Simulation summary

[GGA-PBEsol] α-cristobalite GeO2 (space group P41212): lowest optical phonon at the zone centre (negative if imaginary) = 69.55 cm⁻¹, mean electronic relative permittivity = 2.986, long-wavelength refractive index (mean over directions) = 1.728, birefringence (extraordinary less ordinary index) = -0.007 [measured: GeO2 (P42/mnm): electronic permittivity = 4.1 (in the basal plane); GeO2 (hexagonal, P3121): size of the birefringence = 0.04; GeO2 (quartz, P3121): refractive index = 1.735]
[r²SCAN+rVV10] GaGeSe (space group R-3m): volume = 24.1 Å³/atom
[r²SCAN] ZrCuGe2 (space group P4/nmm): density of states within about 0.2 eV of the Fermi level = 0.393 states/eV per atom
[r²SCAN with HSE06 band edges] Ti2Ni2AlBi (space group I-42d), Al vacancy, in the growth that favours it most: formation energy with Fermi level in mid gap = 3.55 eV